When Zn3Mn2V5 (C2/m, monoclinic) is calculated with r2SCAN, the formation enthalpy is -0.04 eV/atom.
When Bi2PbO6 (P-31m, trigonal) is calculated with WC, the lowest zone-center optical phonon frequency (negative if imaginary) is 69.58 cm^-1.
When SbSe2 (C2/m) is calculated with HSE06, the calculated Eg (1L) is 1.70 eV.
When Sc2BaS4 (Pnma, orthorhombic) is calculated with r2SCAN + SOC, the r2SCAN gap with SOC is 1.65 eV.
We ran r2SCAN+U on WNbCa2O6 (P2_1/c, monoclinic) and found that its calculated smallest valence-to-conduction band separation at the same k-point is 1.73 eV and its calculated Eg (with SOC) is 1.41 eV.
We ran r2SCAN on Li2MoO6Te (P2_1/c, monoclinic) and found that its first-order pressure coefficient of the electronic gap is -24.3 meV/GPa, its calculated band gap volume deformation potential is 1.29 eV and its bulk modulus of elasticity is 53.3 GPa.
When Y2TiPd6 (P6/mmm) is calculated with MACE-MPA-0 (machine-learned potential), the V/N is 18.3 Å³/atom.
We ran r2SCAN on Co2Mn2YLaAs4 (C222, orthorhombic) (in the LaYMn2Co2P4 lattice) and found that its density of electronic states g(E) within roughly 0.2 eV on either side of the Fermi level is 0.520 states/eV per atom.
We ran r2SCAN on CaScZn17 (R3m) and found that its width of the hyperbolic region is 0.00 eV and its absorptive part ε2 of the interband dielectric function averaged from 800 to 2500 nm is 57.
When Mn13Cu11O32 (C2/m, monoclinic) is calculated with r2SCAN+U, the volume magnetization μ0M is 0.77 T and the degree of spin polarisation at the Fermi energy is 100 %.
We ran HSE06 on the Ca-Lu pair (Ca_{Hf}–Lu_{Hf}) in baddeleyite-type hafnium oxide (remark: the host may rearrange around Ca_Hf–Lu_Hf(-1)) and found that its total magnetic moment in charge state -1 is 0 μ_B.
When AlGa3Pd4Y2 (P-4m2, tetragonal) is calculated with r2SCAN, the Fermi-level DOS projected onto Y 4d orbitals (per eV per Y atom) is 0.90, the Fermi-level DOS projected onto Pd 4d orbitals (per eV per Pd atom) is 0.26, the Fermi-level DOS projected onto Ga 4s orbitals (per eV per Ga atom) is 0.035, the Fermi-level DOS projected onto Ga 4p orbitals (per eV per Ga atom) is 0.60 and the Fermi-level DOS projected onto Al 3p orbitals (per eV per Al atom) is 0.70.
When Ca2Ge7O16 (P-4b2, tetragonal) is calculated with r2SCAN, the elastic stiffness constant C11 is 147 GPa, the elastic stiffness constant C12 is 130 GPa, the elastic stiffness constant C13 is 83.8 GPa, the elastic stiffness constant C33 is 232 GPa, the elastic stiffness constant C44 is 49.8 GPa and the elastic stiffness constant C66 is 49.2 GPa.
We ran r2SCAN+U on orthorhombic erbium chromite (absolute temperature 300 K) and found that its cubic-to-harmonic force ratio in percent at classical thermal displacements is 14, its four-phonon scattering as a percentage of all scattering of heat-carrying phonons is 8 and its off-diagonal contribution to lattice thermal conductivity in percent is 4.
When Ta on the Si site in non-crystalline SiNO (atomic ratio Si:N:O = 36.4:18.2:45.5) is calculated with HSE06 (remark: this method missed its lab check in oxides; a learned potential made the glass; HSE06 spreads holes too much in silica; often inside a band), the σ of the vertical level E − EV over sites, q = 0 → -1 is 0.15 eV.
When Ti2ON (P4/mmm) is calculated with r2SCAN, the N quadrupolar coupling constant CQ (absolute value) is 0.029 MHz and the highest zero-field quadrupole resonance frequency of the N nuclei is 0.023 MHz.
We ran r2SCAN + SOC on holes in SrBiF5 (C2/c) and found that its maximum PF/τ at 300 K is 7.6 ×10¹⁰ W/(m K² s), its maximum PF/τ at 600 K is 13 ×10¹⁰ W/(m K² s) and its maximum PF/τ at 900 K is 17 ×10¹⁰ W/(m K² s).
We ran PBEsol on the (130) surface plane of NiZr3O (Cmcm, orthorhombic) (spin-unpolarized) and found that its surface energy σ is 1.78 J/m^2.
We ran r2SCAN+rVV10 on Mg2CaSbAs (P3m1, trigonal) and found that its electron band mass is 0.38 m_0.
When SrLaNb2O6 (I-42m) is calculated with HSE06, the density of electronic states g(E) within roughly 0.2 eV on either side of the Fermi level is 0.283 states/eV per atom.
We ran M06-SX on monoclinic copper germanium sulfide ((010) in-plane biaxial strain of +1%) and found that its calculated minimum direct band gap is 1.481 eV. When unstrained Cu2GeS3 (Cc) is measured, the band gap is 1.59 eV (exciton photoluminescence).
We ran r2SCAN on Sm3TlC (Pm-3m) and found that its interband part of Im ε(ω) at a photon energy of 0.5 eV is 30, its interband part of Im ε(ω) at a photon energy of 0.75 eV is 23, its interband part of Im ε(ω) at a photon energy of 1 eV is 19, its interband part of Im ε(ω) at a photon energy of 1.25 eV is 15, its interband part of Im ε(ω) at a photon energy of 1.5 eV is 18 and its interband part of Im ε(ω) at a photon energy of 2 eV is 19.
When RuSrBaO4 (I4mm, tetragonal) is calculated with r2SCAN, the magnetization M is 0.29 Bohr magnetons per atom.
When holes in Sc4C3 (I-43d) is calculated with HSE06 + SOC, the maximum PF/τ at 300 K is 7.0 ×10¹⁰ W/(m K² s), the maximum PF/τ at 600 K is 18 ×10¹⁰ W/(m K² s) and the maximum PF/τ at 900 K is 32 ×10¹⁰ W/(m K² s).
We ran r2SCAN on Ga2Rh7Sr3 (R-3m, rhombohedral) and found that its D(EF) is 0.35 per eV per atom.
When Pr2(C2O4)(HPO3)2·4H2O (P-1, triclinic) is calculated with r2SCAN (remark: 4f levels left out), the energy above the convex hull is 118 meV per atom and the theoretical density is 2.94 g/cm^3.
We ran r2SCAN+rVV10 on a neutral vacancy on the Te sublattice in tritellurium dichloride (P2_1/c, monoclinic) (Wyckoff position 4e at (0.01, 0.25, 0.41), Te-rich limit) and found that its Δμ_tot is 0.0 μ_B.
We ran r2SCAN on AgNi2Y6 (Immm, orthorhombic) and found that its formation enthalpy is -0.24 eV/atom.
When Ca2Rh2Sn (Immm) is calculated with r2SCAN, the bulk modulus B0 is 80 GPa.
When GeZrF6 (Cmme, orthorhombic) is calculated with SevenNet-0+D3(BJ) (machine-learned potential), the formation enthalpy is -3.01 eV/atom.
We ran r2SCAN+U on Li2ZnCoF6 (R3) and found that its volume magnetization μ0M is 0.34 T.
We ran r2SCAN + SOC on ZnPdCoHf (F-43m, cubic) and found that its orbital magnetic moment of cobalt with spins along the a axis is 0.065 μ_B, its orbital magnetic moment of palladium with spins along the a axis is 0.015 μ_B, its orbital magnetic moment of cobalt with spins along the b axis is 0.062 μ_B and its orbital magnetic moment of palladium with spins along the b axis is 0.001 μ_B.